{"formula": "Co2RuNiCu3", "sg": "Fmm2", "case": "I4mm order with 0% unlike pairs", "xc": "GGA-PBEsol", "theoretical band gap Eg [eV]": 0.00}
{"formula": "ReCsO₂Cl₄", "sg": "P2₁/c, #14", "xc": "r²SCAN", "theoretical band gap Eg [eV]": 1.77}
{"formula": "CaAl₂O₄ (monocalcium aluminate)", "sg": "P2₁/m, #11", "case": "[100] axis strained uniaxially by +1.2%", "xc": "B1WC", "theoretical band gap Eg [eV]": 6.64}
{"formula": "Sc₅CN₄(100) surface", "sg": "I4/m, #87", "case": "10.7 Å thin film", "xc": "HSE", "theoretical band gap Eg [eV]": 0.00}
{"formula": "CoNiSr₂O₆", "sg": "I4/mmm, #139", "xc": "HSE", "theoretical band gap Eg [eV]": 0.00}
{"formula": "CuRb₅O₂Te", "sg": "P4/mmm, #123", "xc": "RS-DDH", "theoretical band gap Eg [eV]": 3.08}
{"formula": "ZnRb₂Sb₂Te₅", "sg": "P2₁/m, #11", "xc": "HSEsol", "theoretical band gap Eg [eV]": 1.09}
{"formula": "Be₃N₂ (beryllium nitride)", "sg": "Cmc2₁, #36", "xc": "r2SCANh", "theoretical band gap Eg [eV]": 3.56, "measured": "Be3N2 (Ia-3): band gap = 3.8 eV (film, ellipsometry)"}